Computed values

compound	symmetry	system	theory	cell volume per atom [A^3/atom]	measured
TiNiSi-type LaPtSn	Pnma	-	r²SCAN	24	volume = 23.63 Å³/atom (diffraction)
Ti₂Mo₃	R3̄m	-	GGA-PBEsol	15	-
Sc₅Al₂Sb₇	C2/m	-	GGA-PBEsol	24	-
graphite (C)	P6₃/mmc	(0001) in-plane biaxial strain of +1%	GFN1-xTB (tight binding)	9	unstrained C (P63/mmc): volume = 8.82 Å³/atom (diffraction)
PbFCl-type CaHBr	-	-	r²SCAN+rVV10	19	volume = 19.62 Å³/atom (diffraction)
C15 Laves phase BaPd₂	Fd3̄m	-	LDA	20	-
HfTaSi	P4/nmm	-	r²SCAN	18	-
Ti₂NbGeC₂	P6₃/mmc	-	GGA-PBEsol	12	-
VSbO₄	Pmn2₁	-	r²SCAN	17	-
LaAlH₆	R3̄m	-	r²SCAN	10	-
Li2P2S6	C2/m	-	r²SCAN	21	volume = 20.67 Å³/atom (diffraction)
CdSc2Se4	Fd-3m	-	r²SCAN+rVV10	25	-
MnTiO4	Pmn21	-	r²SCAN+U	10	-
In₂AlP₂Sb	I4̄m2	-	GGA-PBEsol	26	-
B3 ZnO	-	(001) in-plane biaxial strain of +0.75%	Tersoff (force field)	12	unstrained ZnO (P63mc): volume = 11.90 Å³/atom (293 K, diffraction)
NaTe₂O₆	C2/m	-	r²SCAN	15	-
AlBNP	P3m1	-	r²SCAN	11	-
CoH	P6₃/mmc	-	r²SCAN	6	-
RuMo₃N₄	P6̄m2	-	r²SCAN+SOC	10	-
Li2MnCl6	P42/mnm	-	GGA-PBE	21	-
Nb₆Mo₃O₁₈(SeO₃)₄(SeO₄)₂	Cm	-	HSE06+D3	14	-
RaPoO3	R3c	-	HSE	18	-
Ba₂Y₆Mg₇	I4/mmm	-	r²SCAN	31	-
Cu₂MgThSe₄	P3̄m1	-	r²SCAN	23	-
Li₂NdIn	Fm3̄m	-	r²SCAN	21	-
half-Heusler LiCdAs	-	-	r²SCAN+rVV10	20	-
Li₃Ni₂RuO₆	C2	-	r²SCAN+U	9	-
Nowotny–Juza LiZnAs	-	pressurized to 16 GPa	PBEsol+D3	14	-
SrPd₃Zn₂	P6/mmm	-	GGA-PBEsol	18	-
SrCo₅Ga₆	P6/mmm	-	r²SCAN	16	-
Cu₂Ga₂Al	P3̄m1	-	r²SCAN	15	-
Ta₂N	Pnnm	-	GGA-PBE	13	-